Simulation summary

a-Si40N40O20, Zr substituting for Si by HSE06 hybrid DFT (remark: this method failed its lab check in oxides; a learned potential made the glass) => σ[ε(0/-1)] over sites, level referenced to the VBM 0.16 eV
Na3NpO4(OH)2 (space group Fdd2), holes by HSE06 + SOC => S (300 K, doping 1e+18 cm⁻³) 670 μV K⁻¹, S (300 K, doping 1e+19 cm⁻³) 472 μV K⁻¹, S (300 K, doping 1e+20 cm⁻³) 276 μV K⁻¹, S (300 K, doping 1e+21 cm⁻³) 90 μV K⁻¹
ordered GaSb0.5P0.5 (space group I-42d), missing Sb atom, growth conditions giving the lowest defect formation energy by r2SCAN with HSE06 band edges (remark: further charges may be stable) => formation energy with the Fermi level at midgap 2.73 eV
Cs4Sb2S5 (space group Cm) by r2SCAN + SOC => spin-orbit-induced spin splitting in the valence band 0.00 meV, valence-band spin-splitting coefficient α 0.06 eV Å, spin-orbit-induced spin splitting in the conduction band 21 meV
Bi2Te3 (space group R-3m) by DFT (PBEsol) => bulk modulus B 34 GPa [experiment: bulk modulus 28.1 GPa (powder, equation-of-state fit below 3.2 GPa)]
Ca6Sn2Ge (space group P-62m) by r2SCAN meta-GGA => rigidity modulus 26.1 GPa, Young's modulus of elasticity 63.6 GPa, Poisson ratio (ν) 0.22, crystal density 3.30 g/cm³, bulk modulus −V(∂P/∂V) 37.7 GPa, elastic anisotropy (universal index) 0.11
ordered Hf0.75Ti0.25O2 (space group P-1), missing O atom, Wyckoff site 2i, x = 0.43, y = 0.66, z = 0.92 by r2SCAN with HSE06 band edges (remark: further charges may be stable) => 300 K emission peak width (FWHM) for capture of a VBM hole by the +1 charge state 0.67 eV
Cu4RbFr3 (space group Pmmm), -1% (001) biaxial strain by r2SCAN+rVV10+SOC => volume 36.8 Å³/atom
Rh13Mn3 (space group Amm2) by r2SCAN meta-GGA => highest spin moment in any atom-centred sphere 3.73 Bohr magnetons
Fm-3m RbI(110) on Ima2 Ca2Ga2O5(010) by r2SCAN+rVV10 => interfacial work of separation 0.580 J/m^2, shortest interfacial contact distance 2.72 angstrom, potential step due to the interface dipole -1.54 eV
TmNa2SbTe4 (space group P2/m) by r2SCAN+rVV10 => electron effective mass m* 0.23 m_0
GaZn3Au7 (space group C2/m) by r2SCAN meta-GGA => ρλ along the worst axis 14.8 ×10⁻¹⁶ Ω m²
Al2Au2Ba (space group P4/nmm), at 2 GPa by r2SCAN meta-GGA => (V − V_0)/V_0 -2.566 %
Fe3ZnC (space group R-3m) by r2SCAN meta-GGA => dω/dP of the highest-frequency phonon 5.2 cm-1/GPa, −d ln ω_max/d ln V 1.11, minimum mode Grüneisen parameter γ_min (ω ≥ 50 cm-1) 0.78, bulk modulus of elasticity 160 GPa
Ba3Be2B5O13H (space group Cm) by r2SCAN meta-GGA => conduction-band effective mass at 6° from the c axis 0.66 m_0, electron effective mass along b 0.70 m_0, electron effective mass at 6° from the normal to the bc plane 0.74 m_0
C7H8N4S (space group P21) by r2SCAN+rVV10 => rigidity modulus 5.9 GPa, Young's modulus of elasticity 15.1 GPa, Poisson ratio (ν) 0.29, crystal density 1.52 g/cm³, bulk modulus −V(∂P/∂V) 11.4 GPa, elastic anisotropy (universal index) 3.3
CdAgRbCl4 (space group P21/m) by r2SCAN meta-GGA => E_g (r2SCAN, no SOC) 2.85 eV
Ge3Sb2O9 (space group P63/m), Sn on Sb's site, in the growth that favours it most by r2SCAN+rVV10 with HSE06 band edges => defect formation energy at the valence band maximum (q = +1) 0.87 eV, defect formation energy at the valence band maximum (q = 0) 1.90 eV, defect formation energy at the valence band maximum (q = -1) 3.72 eV
MoErB4 (space group Pbam) by HSE06 hybrid DFT (remark: 4f levels left out) => calculated E_g (direct) 0.66 eV
TiSc2Ag2S6 (space group P-31m) by r2SCAN meta-GGA => maximum phonon frequency 389 1/cm, highest LO phonon frequency at Γ 384 1/cm, average phonon frequency 195 1/cm, equivalent Debye temperature for the first phonon frequency moment 375 K, max. phononic bandgap width 0 1/cm, vibrational energy at 0 K 36.3 meV/atom
Sc3Ga5O12 (space group Ia-3d) by r2SCAN meta-GGA => average Bader volume of Sc 8.7 Å³, average Bader volume of Ga 7.8 Å³, average Bader volume of O 12.3 Å³
PbAcTaO6 (space group P-31c) by r2SCAN + SOC => spin-orbit-induced spin splitting in the valence band 0.00 meV, valence-band spin-splitting coefficient α 0.00 eV Å, spin-orbit-induced spin splitting in the conduction band 0.00 meV, spin-splitting coefficient α_CB 0.00 eV Å
Ag3SnSe2S2 (space group C2) by r2SCAN+rVV10 => elastic stiffness C11 76.2 GPa, elastic stiffness C12 56.5 GPa, elastic stiffness C13 49.4 GPa, elastic stiffness C22 62.7 GPa, elastic stiffness C23 53.8 GPa, elastic stiffness C33 68.6 GPa
Y4BaSi3O13 (space group P63) by r2SCAN meta-GGA => O 2p electron count per atom (filled states) 5.1, oxygen 2p band centre (filled states only, valence band top at zero) -2.37 eV